Computed values

Na2Co(CO3)2 in P-1 / r²SCAN+U / antiferromagnetic ordering temperature 8.0 K / magnetic transition temperature (MFA) 17 K / Weiss constant θ -20 K / magnon band width 3.2 meV / maximum magnon propagation speed 2.1 km/s / slowest spin-wave velocity v<sub>sw</sub> 0.24 km/s
rhombohedral InCr<sub>2</sub>VO<sub>6</sub> in R3 / r²SCAN+U / antiferromagnetic ordering temperature 47 K / magnetic transition temperature (MFA) 90 K / Weiss constant θ 36 K
monoclinic MnTi<sub>2</sub>O<sub>5</sub> in C2/c / r²SCAN+U / antiferromagnetic ordering temperature 28 K / magnetic transition temperature (MFA) 49 K / Weiss constant θ -45 K / magnon band width 5.2 meV / maximum magnon propagation speed 2.6 km/s / slowest spin-wave velocity v<sub>sw</sub> 1.1 km/s
orthorhombic BaCoOS in Cmcm / r2SCAN / antiferromagnetic ordering temperature 183 K / magnetic transition temperature (MFA) 483 K / Weiss constant θ -526 K [observed: Néel temperature 222 K (from specific heat and magnetic susceptibility)]
NbCrIr6 in P-6m2 / r2SCAN / antiferromagnetic ordering temperature 319 K / magnetic transition temperature (MFA) 430 K / magnon band width 251 meV
orthorhombic RbMn<sub>2</sub>Cl<sub>5</sub> in Cmcm / r²SCAN+U+rVV10 / antiferromagnetic ordering temperature 29 K / magnetic transition temperature (MFA) 66 K / Weiss constant θ -38 K
orthorhombic AgF<sub>2</sub> (silver(II) fluoride) in Cmce / r2SCAN / antiferromagnetic ordering temperature 156 K / magnetic transition temperature (MFA) 279 K / Weiss constant θ -284 K / magnon band width 222 meV / maximum magnon propagation speed 73 km/s / slowest spin-wave velocity v<sub>sw</sub> 17 km/s [observed: AgF2 (α, Pbca): Néel temperature 163 K (canted antiferromagnet)]
cubic YCu<sub>7</sub>O<sub>12</sub> in Im-3 / r2SCAN / antiferromagnetic ordering temperature 501 K / magnetic transition temperature (MFA) 684 K / Weiss constant θ -691 K / magnon band width 357 meV / maximum magnon propagation speed 110 km/s